Crystal & Space group & Case & Method & Volume [Å³ per atom] & observed \\
\hline
In$_4$Sb$_3$Se & #139 & - & r2SCAN+rVV10 & 26.9 & - \\
O$_4$SnZr & #65 & - & DFT-HSE06 & 12.4 & - \\
Co$_3$Si$_5$W & #119 & -0.8% biaxial strain parallel to (001) & DFT-r2SCAN & 13.0 & - \\
MgO$_6$ReSr$_2$ & #12 & - & DFT-r2SCAN & 12.2 & MgO6ReSr2 (I4/mmm): volume = 12.30 Å³/atom (diffraction) \\
Pd$_3$Te$_8$ & #148 & - & DFT-PBEsol & 24.6 & - \\
1T-CNb$_2$S$_2$ & - & 1 GPa & DFT (LDA) & 15.0 & CNb2S2 (P-3m1) at ambient pressure: volume = 15.82 Å³/atom (diffraction) \\
Sc$_5$Se$_2$Si$_2$ & #64 & - & DFT-r2SCAN & 19.3 & - \\
AlTiW2O8 & P-1 & - & r2SCAN+U & 10.5 & - \\
O$_4$PdPtRb$_2$ & #38 & -1.2% biaxial strain parallel to (100) & SevenNet-0 (machine-learned potential) & 22.1 & - \\
beta-lithium orthotantalate & - & -1% strain applied along the [100] axis & DFT-PBEsol & 9.2 & unstrained Li3TaO4 (C2/c): volume = 9.43 Å³/atom (293 K, diffraction) \\
BaLaMnH6 & F-43m & - & DFT-r2SCAN & 12.1 & - \\
C$_{30}$Sb$_3$Te$_6$Ti & #143 & - & DFT-r2SCAN & 15.4 & - \\